DFT results

With r²SCAN, we obtain for alpha-Ta5Si3 in I4/mcm (at 300 K) a frequency below which phonons contribute 50% of κL of 70 cm-1 and a frequency below which phonons contribute 90% of κL of 150 cm-1.
With r2SCAN+rVV10 with HSE06 band edges, we obtain for the PtTe (0001)/monoclinic HfO2 (10-1) contact (remark: this method failed a lab check: a barrier's change between two metals on one substrate) an electron Schottky barrier of 3.22 eV and a hole Schottky barrier of 2.45 eV.
Calculations on trigonal Pd3P2S8 in P-3m1, No. 164 (on the r2SCAN+rVV10 structure) with an optimally tuned hybrid with spin-orbit coupling yield a theoretical bandgap energy of 3.11 eV. As measured, it has a band gap of 2.12 eV.
With PBEsol+DMFT, we obtain for orthorhombic Mn2B2Ge in Cmmm, No. 65 a largest paramagnetic-state d-shell local moment at long times of 0.743 μ_B, a max. instantaneous d moment of 1.988 μ_B and a quasiparticle mass enhancement of 1.976.
With HSE06, we obtain for MgFeGaO4 in Imma a maximum on-site magnetic moment of 4.07 μ_B and a volume magnetization μ0M of 0.79 T.
Calculations on cubic Cr23C6 in Fm-3m, No. 225 with PBE yield a m_spin(Cr) of 0.00 μ_B.
Calculations on cubic BaFeO3 in Pm-3m, No. 221 (-1.5% biaxial strain in the (001) plane) with PBEsol yield a total magnetic moment per atom of 0.69 Bohr magnetons per atom. As measured, unstrained BaFeO3 (cubic perovskite, Pm-3m) has a saturation moment per atom of 0.7 μB (powder, in a saturating field, magnetisation).
Calculations on monoclinic Ag5Au2Zn4 in C2/m, No. 12 with r²SCAN yield a Fermi-level density of states of 0.24 per eV per atom.
Calculations on rhombohedral ordered In0.2Al0.8Sb0.8As0.2 in R3m, No. 160 with AM05 yield an E_f of -0.13 eV atom⁻¹.
With PBEsol+U, we obtain for tetragonal BaYCuFeO5 in P4mm, No. 99 an ion-clamped dielectric constant of 6.57, an ionic dielectric constant of 14.4, a refractive index of 2.56, a birefringence Δn of 0.396, a below-bandgap Fresnel reflectance of 0.192 and an electronic polarizability αe of 17.7 Å³ per formula unit.
With r²SCAN, we obtain for trigonal HfTiBiP in P-3m1, No. 164 an E_f of -0.88 eV atom⁻¹.
With r2SCAN+rVV10 shifted to the HSE06 gap, we obtain for monoclinic CaSeBr in C2/m, No. 12 a theoretical E_onset − Eg of 1.56 eV, an energy at which direct absorption first reaches 10 per micrometre of 4.19 eV, a direct absorption coefficient at 589 nm of 0.72 per μm and a limiting efficiency of a 0.5-micrometre-thick solar cell based on the direct absorption spectrum of 8.1 %.
With HSE06+D3, we obtain for monoclinic InSe in Cm, No. 8 an atomic volume of 30.1 Å3/atom.
With r²SCAN, we obtain for cubic LaIrF6 in Fm-3m, No. 225 a centre of the most intense infrared absorption band of 494 cm-1, an intensity of the strongest IR band of 2638 km/mol, a sum of IR intensities of 3013 km/mol and a frequency of the highest polar LO mode of 606 cm-1.
Calculations on Sn3S2Se in C2/c with PET-OMAD-S (machine-learned potential) yield an E_f of -0.45 eV atom⁻¹.
With MS-PBEl, we obtain for ScSe in F-43m a D(E) averaged from about 0.2 eV below to about 0.2 eV above EF of 0.589 states/eV per atom, a Fermi-surface average of vF of 4.568 10⁵ m/s and an energy relative to the P63/mmc phase of 338.2 meV atom⁻¹.